With r2SCAN, we obtain for Pd3PtSb4 in P63/mmc a mean atomic volume of 21 Å³ per atom. With r2SCAN, we obtain for BaCu2CoSe4 in Ama2, No. 40 a ρλ along the worst axis of 44.6 ×10⁻¹⁶ Ω m² and a current spin polarization of 55 %. In the lab, unstrained Cu2GeS3 (Cc) shows a band gap of 1.59 eV (exciton photoluminescence). With PBEsol, we obtain for monoclinic Cu2GeS3 in Cc (+0.5% biaxial strain in the (010) plane) (remark: doubtful: the gap is so narrow that the bands may be crossed or inverted) a calculated direct band gap of 0.172 eV. Calculations on Ba2AgGa4Al3 in P-4m2 with r2SCAN yield an unscreened plasma frequency of 4.23 eV, an rms electron group velocity at E_F of 6.77 ×10⁵ m/s, a ρ_0λ product of 19.8 ×10⁻¹⁶ Ω m², a min. plasma freq. of 3.14 eV, a maximum plasma energy ħω_p of 4.68 eV and a resistivity–mean free path product along the best axis of 16.1 ×10⁻¹⁶ Ω m². Calculations on MgGa2 in P6/mmm with r2SCAN yield a Ga 4s PDOS at E_F (states/eV/Ga atom) of 0.094 and a Ga 4p PDOS at E_F (states/eV/Ga atom) of 0.31. With PBEsol, we obtain for LiAg2NbSe4 in P-42m, No. 111 a reciprocal of the direction-averaged inverse hole effective mass of 0.691 m0, a Voigt–Reuss–Hill shear modulus of 8.25 GPa, an isotropic Young's modulus in the Voigt–Reuss–Hill (VRH) scheme of 21.50 GPa, a C11 of 55.29 GPa and a C12 of 9.45 GPa. With r2SCAN, we obtain for Y2Fe3Ru in P6_3/mmc, No. 194 a saturation magnetic polarisation J_s of 0.78 T and a spin polarization ratio at the Fermi level of -42 %. Calculations on MgIn4Sn in P-6m2, No. 187 with r2SCAN yield a D_calc of 6.53 g/cm3.